Computed values

Q: What does r²SCAN+rVV10 give for WPo3O9 in P63 (remark: without LO-TO splitting)?
A: The highest Γ-point phonon frequency is 800 cm-1.

Task: estimate the r2SCAN result for BeSiO3 in Ibca, No. 73.
Answer: mass density 2.64 g/cc, E_compound − E_competing phases 45 meV/atom and cohesive energy per atom 6.37 eV/atom

Task: estimate the rev-vdW-DF2 result for LiIrIn2 in Fm-3m, No. 225.
Answer: average volume per atom 17.4 Å^3/atom
Experiment gives it a volume of 16.88 Å³/atom (diffraction).

Task: estimate the PBEsol result for sphalerite-type CdSe (+1.6% (001) biaxial strain).
Answer: B0 50 GPa
As measured, unstrained CdSe (wurtzite, P63mc) has a bulk modulus of 53 GPa.

Q: What does LDA give for 4H-SiC (-1.2% (0001) biaxial strain)?
A: The computed bandgap energy is 2.09 eV.
Measurements on unstrained SiC (4H, P63mc) find a band gap of 3.27 eV (298 K).

Q: What does PBEsol give for LaLiGe in P63mc, No. 186?
A: The average volume per atom is 22.7 Å^3/atom.

Task: estimate the r2SCAN result for Mo3B2 in P4/mbm, No. 127.
Answer: elastic shear modulus 183 GPa and modulus of elasticity 461 GPa

Q: What does SevenNet-l3i5 (machine-learned potential) give for MoAl2 in Cmmm, No. 65?
A: The B0 is 139 GPa.

Q: What does PBE give for a substitutional In impurity at the Ga site (InGa) in zinc-blende GaP in F-43m, No. 216 (1 of 16 replaced)?
A: The computed max. energy gap near EF is 1.458 eV and the computed HOMO-LUMO energy gap ΔEHL is 1.458 eV.
In experiments on undoped GaP (F-43m), the band gap is 2.26 eV (approximate).

Task: estimate the PBE result for Gd6NiSb2 in P-62m.
Answer: mass density 8.26 g/cc, E_compound − E_competing phases 5 meV/atom, cohesive energy per atom 4.25 eV/atom and density of states at the Fermi level 0.95 per eV per atom

Q: What does r2SCAN give for CaMnPH in P4/nmm, No. 129?
A: The computed bandgap energy is 0.56 eV.

Q: What does r²SCAN+rVV10 give for Rb3CuPb4 in Pmmn, No. 59?
A: The computed Eg (direct) is 0.67 eV.

Q: What does HSE06 give for AgAuF6 in R-3, No. 148?
A: The computed Eg (direct) is 1.73 eV.

Task: estimate the DD-RSH-CAM with spin-orbit coupling result for Zn2SeCl2 in I-4m2, No. 119.
Answer: computed bandgap energy 4.21 eV

Q: What does r²SCAN+rVV10 give for NiSBr in Pmmn, No. 59?
A: The net spin moment is 0.00 μB per atom.

Q: What does optB88-vdW give for B1 BaSe?
A: The electron effective mass is 0.39 mₑ.

Task: estimate the PET-OMat-S (machine-learned potential) result for CaAl2C2 in P-3m1, No. 164.
Answer: lowest q = 0 optical phonon frequency ν_opt (minus sign if imaginary) 195.9 cm-1

Q: What does HSE06 give for K5Sr2Bi3 in I4/mmm, No. 139 (at the lattice parameters of Rb5Sr2Bi3)?
A: The computed bandgap energy is 0.25 eV.

Task: estimate the r²SCAN+rVV10 result for Pd3Hg4Pb3 in Im-3m, No. 229.
Answer: elastic shear modulus 11 GPa and modulus of elasticity 30 GPa

Q: What does HSE06 give for KBi in P212121, No. 19?
A: The computed bandgap energy is 0.90 eV.

Task: estimate the PBEsol+U+V result for Ca2MnCl6 in C2/m (element: Mn).
Answer: average linear-response Hubbard U 4.95 eV, linear-response inter-site V averaged over the ligands 0.05 eV and d character of the VBM (PBEsol+U+V) 17 %

Q: What does HSE06 give for PbPtO2 in Imma, No. 74?
A: The computed Eg (direct) is 0.87 eV.

Task: estimate the r2SCAN result for RbFeO(SO4) in Pna21, No. 33.
Answer: average volume per atom 14.4 Å^3/atom

Task: estimate the r2SCAN result for LaNi2Sn2 in I4/mmm, No. 139 (spin polarisation off).
Answer: mass density 8.01 g/cc, cohesive energy per atom 4.51 eV/atom and density of states at the Fermi level 0.664 per eV per atom